We ran r²SCAN on hexagonal B4W in P63/mmc and found that its interband ε2 at 3 eV is 8.6 and its interband ε2 at 5 eV is 11.
We ran phonons alone in r2SCAN, at 300 K on tetragonal MoN4Ti4 in I4/m (spin-orbit: if heavy) and found that its intrinsic (phonon-limited) resistivity ρe-ph at room temperature (r²SCAN plus SOC correction, if any) is 31.77 uOhm cm and its r2SCAN electron mean free path at room temperature, including any spin-orbit correction is 5.9 nm.
When the 99Ru Mössbauer spectrum of tetragonal AlRuSc in I4mm is calculated with r²SCAN, the Ru Mössbauer shift δ (w.r.t. Ru metal) is -0.29 mm/s, the signed quadrupole coupling constant (QCC) of Ru is -0.29 mm/s, the electric field gradient Vzz at Ru is -3.72 ×10²¹ V/m² and the ηQ(Ru) is 0.00.
When hexagonal AsNb in P-6m2 is calculated with r²SCAN, the R(450 nm) is 44 %, the R(550 nm) is 49 %, the R(633 nm) is 52 % and the R(650 nm) is 52 %.
When trigonal Cs2F6LiRh in P-3m1 is calculated with GGA-PBEsol, the ΔEf is -2.42 eV/atom.
We ran r²SCAN on tetragonal MnTi4 in I4/m (remark: metallic, and in good metals electrons carry most of the heat) and found that its bulk/shear modulus ratio is 2.82, its longitudinal sound velocity is 6.06 km/s, its shear-wave speed cs is 2.98 km/s, its average speed of sound is 3.34 km/s, its θ_Debye is 398 K and its minimal lattice thermal conductivity (k_min) is 1.1 W m-1 K-1.
We ran r²SCAN on 3R-CuLaO2 and found that its shear modulus is 27 GPa and its Young's modulus (Y) is 75 GPa.
When a Co-on-Sb substitution (Co(Sb)) in triclinic PS4Sb in P-1 (most favourable growth environment for this defect, position 2i, (x, y, z) = (0.41, 0.48, 0.84)) is calculated with r2SCAN+rVV10 with HSE06 band edges (remark: further charges may be stable), the formation energy with the Fermi level at midgap is 0.71 eV.
When baddeleyite-type FLuO is calculated with r²SCAN, the 2p-projected electron count per F site in the occupied bands is 5.6 and the centroid of the occupied F 2p PDOS (E_VBM = 0) is -4.21 eV.
When orthorhombic BaLu2S4 in Pnma (at a temperature of 300 K) is calculated with r²SCAN, the κL along a is 2.9 W m-1 K-1, the lattice thermal conductivity κl in the b direction is 5.4 W m-1 K-1 and the phonon thermal conductivity parallel to c is 2.8 W m-1 K-1.
When tetragonal NaOSbSr2 in P4/mmm is calculated with r2SCAN+rVV10 shifted to the HSE06 gap, the n(E ⊥ c) at 589 nm is 2.87 and the refractive index nc at 589 nm is 2.75.
When orthorhombic Mo2N6Sr3 in Imm2 is calculated with r²SCAN, the energy above the ground-state hull is 0.0 meV atom⁻¹, the cohesive energy is 5.10 eV/atom and the theoretical density is 5.09 g/cc.
We ran r²SCAN on trigonal AgGa2Sc3(11-20) surface in P-3m1 and found that its surface energy σ is 1.28 J m⁻².
We ran r2SCAN+D3 on orthorhombic O3ScSm in Pnma (remark: 4f levels left out) and found that its calculated VBM–CBM gap is 5.01 eV. In experiments on O3ScSm (Pnma), the band gap is 5.55 eV (film, ellipsometry).
We ran r2SCAN shifted to the HSE06 gap on ZrAs2O7 in Pnnm and found that its long-wavelength refractive index is 1.63, its optical dielectric constant is 2.67, its refractive index at 589 nm is 1.66, its optical anisotropy Δn in the long-wavelength limit is 0.025, its birefringence at 589 nm is 0.026 and its Vd is 43.
We ran r2SCAN+U on VP2O7 in P-1 and found that its net magnetization is 0.10 μB per atom.